- Ge₄Pd₄Zr₃ in Immm: DFT-r2SCAN average Bader charge of Zr 1.61 e, average Bader charge of Pd -0.72 e, average Bader charge of Ge -0.49 e
- ordered RbCl₀.₅Br₀.₅ in P4/mmm, on the lattice of Cs2ClBr: r2SCANh calculated E_g^dir 5.380 eV
- X2 phase O₅SiY₂, at 300 K: DFT-r2SCAN median free path of the heat carriers 27 nm, median speed of heat-carrying phonons 3.1 km s⁻¹, median relaxation time of heat-carrying phonons 7.6 ps
- Ba2TiSnO6 in Fm-3m, -2.25% biaxial strain in the (001) plane: AM05 volume 13.1 Å³/atom
- Ho(CH₃ON)₂(HCO₂)₃ in C2: DFT-r2SCAN (remark: 4f levels left out) linear pressure coefficient of E_g 22.8 meV/GPa, calculated band-gap deformation potential dE_g/d ln V -0.87 eV, calculated rate of change of the minimum vertical gap with the natural logarithm of volume -0.67 eV, K 38.3 GPa
- Al2GeO4 in Ama2, holes: r2SCAN + spin-orbit coupling thermoelectric power (TEP) at 300 K with doping of 1e+18 per cubic centimetre 696 uV/K, thermoelectric power (TEP) at 300 K with doping of 1e+19 per cubic centimetre 498 uV/K, thermoelectric power (TEP) at 300 K with doping of 1e+20 per cubic centimetre 302 uV/K, thermoelectric power (TEP) at 300 K with doping of 1e+21 per cubic centimetre 121 uV/K
- Be₂C in Fm3̄m: GW (G0W0 from r2SCAN) calculated E_g^dir 5.56 eV, VBM quasiparticle weight Z 0.81, Z factor at the conduction band edge 0.83
- CaMn₂O₆Sr in Pmc2₁, (010) face, terminated by 2 O over O, from the bulk band edges: r2SCAN+U surface electron affinity (EA) 4.95 eV
- C7H9CoNO7 in P-1: r2SCAN+U+rVV10 average Bader charge of N -1.35 e, average Bader charge of H 0.46 e, average Bader charge of Co 1.47 e, average Bader charge of C 0.66 e, average Bader charge of O -1.27 e
- Ba2In2O5 in P4/mmm: BEEF-vdW single-crystal elastic constant C11 130.7 GPa, single-crystal elastic constant C12 133.6 GPa, single-crystal elastic constant C13 49.45 GPa, single-crystal elastic constant C33 118.1 GPa
- amorphous Ge–As–Se–S (36 at.% Ge, 6 at.% As, 49 at.% Se and 9 at.% S): r2SCAN with HSE06's shift (remark: a learned potential made the glass) refractive index at 1550 nm 2.726
- La3CuN3 in P4/mmm: DFT-r2SCAN shear modulus 63.3 GPa, E-modulus 162 GPa, Poisson ratio 0.28, mass density 6.99 g/cm3, K 121 GPa, universal anisotropy index (5G_V/G_R + K_V/K_R − 6) 0.33
- Rb2SiS3 in C2/m: r2SCAN+rVV10 volume 29.0 Å³/atom [measured: volume = 29.48 Å³/atom (296 K, diffraction)]
- C₂GeSi₄Sn₅ in Cm, +2% biaxial strain in the (001) plane: rMS-RPBEl calculated bandgap energy 0.00 eV
- CuMoTi₄ in P4/mmm: DFT-r2SCAN heat of formation -0.02 eV per atom
- Ca₂LiMn₂P₃ in Cmcm: DFT-HSE06 volume 20.0 Å³/atom
- Ti2SbS6 in C2/m: r2SCAN+rVV10 N_3d(E_F) of Ti in states/(eV·Ti atom) 0.49, N_5s(E_F) of Sb in states/(eV·Sb atom) 0.29, N_5p(E_F) of Sb in states/(eV·Sb atom) 0.015, N_3p(E_F) of S in states/(eV·S atom) 0.12
- CuHfInZr in P4mm: DFT-r2SCAN electric field gradient V_zz at Hf 9.63 ×10²¹ V/m², Hf quadrupolar asymmetry parameter η_Q 0.00, magnitude of C_Q(Hf) 785 MHz, highest-frequency Hf NQR line 168 MHz, electric field gradient V_zz at Zr 2.18 ×10²¹ V/m², Zr quadrupolar asymmetry parameter η_Q 0.00
- B₂Fe₂N₃Y₃ in I4/mmm: DFT-r2SCAN (remark: doubtful: it includes the strain energy of another functional's geometry) heat of formation -1.30 eV per atom
- Cl₂Cs₂F₄Ir in I4/mmm: r2SCAN+rVV10 VB effective density of states at 300 K 2.1e+20 cm⁻³, VB1–VB2 splitting in the spin channel of the VBM 0.00 eV, splitting between the highest spin-up and highest spin-down valence states 0.21 eV
- GeMnPt in Pnma, wavelength: 633, thickness: 10: DFT-r2SCAN minimum plasma frequency over polarization directions 2.32 eV, second-largest principal plasma energy ħω_p as a fraction of the largest 0.82, reflectivity at 633 nm 54 %, plasmonic figure of merit −ε′/ε″ at 633 nm 0.00, lightness in CIE L*a*b* colour space 78, a* (redness/greenness) 0.00
- Ho₃K₃S₈Zr in R3̄m: r2SCAN+rVV10 electric field gradient V_zz at K -2.08 ×10²¹ V/m², K quadrupolar asymmetry parameter η_Q 0.29, magnitude of C_Q(K) 3.03 MHz, highest-frequency K NQR line 1.54 MHz
- Zr2CO in C2/c: DFT-r2SCAN shear modulus 124 GPa, E-modulus 312 GPa, Poisson ratio 0.25, mass density 6.92 g/cm3, K 212 GPa, universal anisotropy index (5G_V/G_R + K_V/K_R − 6) 0.29
- 1L-BiOBr/1L-In2Se3-tet: r2SCAN+rVV10 adhesion energy 11.1 meV/Å², d_int 3.48 Å